Computed values

r2SCAN shifted to the HSE06 gap predicts that MgSnP2O7 [P21/c] has a refractive index at 589 nm (along b) of 1.78, a refractive index at 589 nm (at 4° from c) of 1.79 and a refractive index at 589 nm (nearly perpendicular to the bc plane) of 1.83.

r2SCAN gives Pt with Pd in solid solution (650 K) a free energy of segregation to grain boundaries of -0.023 eV, a segregation energy at the deepest site of -0.053 eV and a volume added per dissolved atom of -0.528 Å³.

r2SCAN+rVV10 gives MgPSe3(0001) [R-3] with a Ni3P(110) [I-4] overlayer (remark: this method failed a lab check: work of separation) a work of separation of 0.688 J/m².

r2SCAN+rVV10 gives Ba3MnPaS6 [R-3c] a volume of 26.2 Å³ per atom.

r2SCAN gives Y3Pd7Ga4 [C2/m] a shear modulus of 43.6 GPa, a Young's modulus of 117 GPa, a Poisson ratio of 0.34, a density of 8.64 g/cm³, a hydrostatic bulk modulus of 124 GPa and a universal anisotropy index of 0.57.

N12 predicts that Cs2KCdF6 [C2/m] has a volume of 20.3 Å³ per atom.

r2SCAN gives La6Zn5Sn [Cmmm] a calculated band gap of 0.00 eV.

HSE06+D3 gives CaBaP2Te3Se3 [P1] a volume of 30.8 Å³ per atom.

r2SCAN+rVV10 predicts that amorphous (SiO2)0.663(Al2O3)0.205(MgO)0.133 (remark: a learned potential made the glass) has a mean Born charge (Al) of 2.69 e, a mean Born charge (Mg) of 2.03 e, a mean Born charge (O) of -1.67 e and a mean Born charge (Si) of 3.15 e.

r2SCAN+U+rVV10 predicts that WF5 (tungsten pentafluoride) [C2/c] has a Curie temperature of 2.2 K, a mean field temperature of 9.6 K, a Curie Weiss temperature of 9.6 K, a magnon bandwidth of 10 meV, a spin wave stiffness of 2.9 meV Å² and an exchange stiffness of 0.01 pJ/m.

r2SCAN gives Co4Ir [Imma] a volume of 11.7 Å³ per atom.

r2SCAN gives NbSn2 [P6222] a field gradient Vzz (Nb) of -2.04 ×10²¹ V/m², a field gradient's asymmetry (Nb) of 0.26, a quadrupole coupling size (Nb) of 15.8 MHz, a highest NQR line (Nb) of 2.62 MHz, a field gradient Vzz (Sn) of -11.1 ×10²¹ V/m² and a field gradient's asymmetry (Sn) of 0.69.

AM05 gives VCrO2 [R-3m] (remark: not the ground state) a density of states within about 0.2 eV of the Fermi level of 0.750 states/eV per atom, a mean Fermi velocity of 2.723 10⁵ m/s, a spin polarisation near the Fermi level of 11.46 % and a largest spin moment on one atom of 2.639 μB.

B3LYP predicts that argyrodite-type Ag7AsS6 has a formation energy of -0.18 eV per atom. When it is measured, the formation enthalpy is -201.9 kJ/mol (powder, 298 K, EMF with solid electrolyte).

r2SCAN gives In4Sn3 [R-3m] a plasma frequency of 7.18 eV, a rms Fermi velocity of 10.2 ×10⁵ m/s, a resistivity times mean free path of 10.4 ×10⁻¹⁶ Ω m², a lowest plasma frequency of 6.89 eV, a highest plasma frequency of 7.32 eV and a resistivity times mean free path along best axis of 9.95 ×10⁻¹⁶ Ω m².

PBEsol gives PbSnSSe [P2/m] (-1.6% biaxial strain in the (010) plane) (remark: without LO-TO splitting) a highest zone-center phonon of 210 cm⁻¹.